Computed values

Crystal, Symmetry, Method, Volume [Å³ per atom], observed
scheelite-type KTcO4, "I4_1/a, #88", r2SCAN meta-GGA, 16.7, volume 16.99 Å³/atom (diffraction)